DFT results

| compound | space group | system | method | remark | result | lab value |
|---|---|---|---|---|---|---|
| Rb2AgNbS4 | Fddd | - | r2SCAN+rVV10 | - | principal component of the electric field gradient at the rubidium site 1.60 ×10²¹ V/m²; quadrupole asymmetry parameter for rubidium 0.22; magnitude of C_Q(Rb) 5.18 MHz; highest nuclear quadrupole resonance frequency of rubidium 2.61 MHz; principal component of the electric field gradient at the silver site -5.02 ×10²¹ V/m²; quadrupole asymmetry parameter for silver 0.20 | - |
| Nd2Co2Al | Immm | - | Meep, on r2SCAN | - | extinction ratio of the wire-grid polarizer at 193 nm 12.9 dB; transmittance of the wire-grid polarizer at 193 nm 25 % | - |
| spinel iron chromium sulfide | - | - | MS2 | in its own antiferromagnetic order | net spin moment 0.0 μB/atom | saturation moment per atom = 0.2686 μB (normal spinel, single crystal, 4.2 K, SQUID magnetometry) |
| MnScCr2Se6 | R3 | - | r2SCAN | - | Mn 3d orbital occupancy per atom 5.3; E_F-referenced center of mass of the occupied Mn 3d partial DOS -3.51 eV; Sc 3d orbital occupancy per atom 1.7; Cr 3d orbital occupancy per atom 4.7; E_F-referenced center of mass of the occupied Cr 3d partial DOS -2.50 eV; Se 4p orbital occupancy per atom 4.7 | - |
| Sc2Rh5SnSi2 | P4/mbm | - | r2SCAN | - | calculated energy gap 0.0 eV | - |
| YAgF4 | I41md | - | r2SCAN | - | m_e* in the ab plane 0.65 m₀; conduction-band effective mass along c 0.66 m₀ | - |
| NaLiGa2Te4 | I-4 | - | DD-RSH-CAM with spin-orbit coupling | - | calculated energy gap 2.8 eV | - |
| La2SnO2 | I4/mmm | - | r2SCAN | - | N(E_F) 0.31 per eV per atom | - |
| Ba3YInSb4 | Pnnm | - | HSE06 | - | E_f -1.1 eV atom⁻¹ | - |
| CsCoMnCl6 | C2 | - | r2SCAN+U+rVV10 | - | m_e* (DOS) 7.3 m₀; N_c at 300 K 4.9e+20 cm^-3; spacing of the two lowest conduction bands in the spin channel of the CBM 2.27 eV; m_h 24 m₀; density of states effective mass of holes 10 m₀; effective DOS N_v (T = 300 K) 8e+20 cm^-3 | - |
| inverse perovskite Ti3InN (110) covered by hexagonal TiB2 (10-11) | - | - | r2SCAN+rVV10 | - | work of separation W_sep 4.70 J m⁻²; shortest interfacial contact distance 2.14 Å; V_CPD 1.12 eV | - |
| V (110) coating on β-gallia-type Al2O3 (100) | - | - | r2SCAN+rVV10 with HSE06 band edges | - | n-type SBH 2.01 eV | - |
| strontium hexafluorozirconate (SrZrF6) | Cmme | negative charge carriers (e⁻) | r2SCAN + SOC | The electrons are so heavy that they may hop rather than move in bands, which the calculation assumes | thermopower at 300 K for a doping level of 1e+18 cm⁻³ -768 μV K⁻¹; thermopower at 300 K for a doping level of 1e+19 cm⁻³ -569 μV K⁻¹; thermopower at 300 K for a doping level of 1e+20 cm⁻³ -371 μV K⁻¹; thermopower at 300 K for a doping level of 1e+21 cm⁻³ -173 μV K⁻¹ | - |
| BaYAuTeSe2 | Cmcm | - | HSE06 + SOC | - | intrinsic Seebeck coefficient at 900 K with DOS scattering 320 μV K⁻¹ | - |
| HfSnMoO6 | P42nm | 119Sn Mössbauer spectrum | r2SCAN | - | Sn Mössbauer isomer shift with respect to CaSnO3 or SnO2 0.22 mm/s; ΔE_Q(Sn) -0.46 mm/s; principal component of the electric field gradient at the tin site 5.54 ×10²¹ V/m²; quadrupole asymmetry parameter for tin 0.09 | - |
| ScS | P63/mmc | (10-10) surface, ending in S (out of Sc2S) over 2 Sc (out of Sc2S) and 2 S | r2SCAN | - | isotropic surface stress f (tensile positive) 0.9 N/m | - |
| Zn0.625Mg0.375GeP2 | I-42d | random alloy | HSE06 | - | calculated E_gap with SO coupling 2.00 eV; calculated minimum vertical gap between the valence and conduction bands 2.08 eV; calculated bowing parameter b of the energy gap -0.03 eV | - |
| Ni12CuGa3 | P4/mmm | - | r2SCAN | - | N(E_F) 0.64 per eV per atom | - |
| Ba2NiO4 | I4/mmm | - | r2SCAN+U | - | average phonon frequency of the Ba atoms 113 1/cm; average phonon frequency of the Ni atoms 243 1/cm; average phonon frequency of the O atoms 310 1/cm | - |
| PrMg5Hg2 | Immm | - | r2SCAN | - | density 5.76 g/cm³; formation energy with respect to competing phases 7 meV atom⁻¹; DOS at the Fermi level 0.36 per eV per atom | - |
| AgZnRhF6 | P-31c | at a temperature of 300 K | r2SCAN | - | lattice thermal conductivity κ_L of an individual 100 nm crystallite along the a axis 1.8 W m⁻¹ K⁻¹; intragrain lattice thermal conductivity along b for a grain size of 100 nm 1.8 W m⁻¹ K⁻¹; c-axis lattice thermal conductivity of a single 100 nm grain 0.85 W m⁻¹ K⁻¹ | - |
| Sr3Sn2O7 | Cmcm | - | DD-r2SCANH with spin-orbit coupling | - | calculated energy gap 5.4 eV | - |
| NiSbSe | Pmn21 | - | r2SCAN | - | Ni 3d orbital occupancy per atom 8.8; E_F-referenced center of mass of the occupied Ni 3d partial DOS -2.46 eV; Sb 5s orbital occupancy per atom 1.8; E_F-referenced center of mass of the occupied Sb 5s partial DOS -9.62 eV; Sb 5p orbital occupancy per atom 3.1; E_F-referenced center of mass of the occupied Sb 5p partial DOS -3.88 eV | - |
| C17H13F4NO | P-1 | - | r2SCAN+rVV10 | - | E above hull 253 meV atom⁻¹; E_coh per atom 5.13 eV atom⁻¹; density 1.62 g/cm³ | - |
| RbGd2CuS4 | Cmcm | at 300 K | r2SCAN | - | force from third-order IFCs as % of that from second-order IFCs at classical thermal displacements 20; four-phonon share of heat-carrying phonon scattering in per cent 12; coherence contribution to lattice thermal conductivity in percent 5 | - |
| amorphous 61ZrO2·39SiO2 | - | - | r2SCAN+rVV10 | a learned potential made the glass | high-frequency dielectric constant ε_∞ 3.59; static permittivity ε_s 14.0 | - |
| FeCo2B | Pnma | - | r2SCAN | without LO-TO splitting | maximum zone-center phonon frequency (no LO-TO splitting) 630 1/cm | - |
| Au2InO4 | I41/a | - | PBEsol | - | wavenumber of the lowest-lying optical phonon at the Brillouin zone centre (negative if imaginary) 76.26 1/cm | - |
| BaPtCd3 | I4mm | - | BLYP | - | elastic stiffness constant C33 67.79 GPa; elastic stiffness constant C44 21.18 GPa; isotropic Poisson ratio (VRH) 0.338; aggregate compressional wave velocity V_P 3.058 km s⁻¹; transverse elastic wave velocity in the polycrystal 1.513 km s⁻¹; θ_D^el 167.3 K | - |
| In8IrO8 | Fm-3m | - | r2SCAN | - | average Bader volume of In 16.5 Å³; average Bader volume of Ir 27.7 Å³; average Bader volume of O 13.8 Å³ | - |
| Ba3Mg2As4 | C2/m | - | r2SCAN+rVV10 | - | d_NN(As–As) 2.49 Å; nearest-neighbour Mg–As distance 2.65 Å; nearest-neighbour Ba–As distance 3.28 Å | - |
| zinc-blende GaSb | F-43m | - | PET-MAD-S 1.6 (machine-learned potential) | without LO-TO splitting | maximum zone-center phonon frequency (no LO-TO splitting) 221 1/cm | highest zone-centre phonon = 226 cm⁻¹ (by Raman scattering, on a bulk sample) |